Computed values

Within DFT (PBEsol), trigonal InGa2N2As [P3m1] (under 10 GPa) is found to have a volume per atom of 15 A^3/atom.
monoclinic NaUI4Br2 [C2] was studied in r²SCAN+U, where its volume per atom equals 42 A^3/atom.
Ca5MgTe6 [P31m] was studied in PET-OMAD-S (machine-learned potential) (remark: doubtful), where its volume per atom equals 37 A^3/atom.
Within mBEEF, tetragonal Ca2NiPtN [P4/mmm] is found to have a volume per atom of 18 A^3/atom.
tetragonal CaAgPO4 [I-4] was studied in r2SCAN meta-GGA, where its volume per atom equals 17 A^3/atom.
tetragonal Sc2MoCr [P4mm] was studied in r2SCAN meta-GGA, where its volume per atom equals 19 A^3/atom.
SrNi5Ge2 [Immm] was studied in r2SCAN meta-GGA, where its volume per atom equals 15 A^3/atom.
Within DFT (PBEsol), Y2O2S [C2/c] is found to have a volume per atom of 17 A^3/atom.
orthorhombic V2C (vanadium hemicarbide) [Pnma] was studied in r2SCAN meta-GGA, where its volume per atom equals 11 A^3/atom. In the lab, V2C (Pbcn) shows a volume of 10.99 Å³/atom (diffraction).
hexagonal Ga5Sb3S [P6_3/mcm] was studied in r2SCAN meta-GGA, where its volume per atom equals 22 A^3/atom.
Within r2SCAN meta-GGA, hexagonal Ti5CuGa3 [P6_3/mcm] is found to have a volume per atom of 16 A^3/atom.
Sr3Pt4Si4 [Immm] was studied in r2SCAN meta-GGA, where its volume per atom equals 21 A^3/atom.
trigonal Y3ScAl8 [P3m1] was studied in r2SCAN meta-GGA, where its volume per atom equals 20 A^3/atom.
Within MACE-MPA-0 (machine-learned potential), Cd4SSe2Te [R3m] (+1% biaxial strain in the (10-10) plane) is found to have a volume per atom of 31 A^3/atom.
KRbZrClI3Br2 [P1] was studied in PBE0, where its volume per atom equals 40 A^3/atom.
Within r2SCAN meta-GGA, hexagonal Zr2GeTe [P6_3/mmc] is found to have a volume per atom of 23 A^3/atom.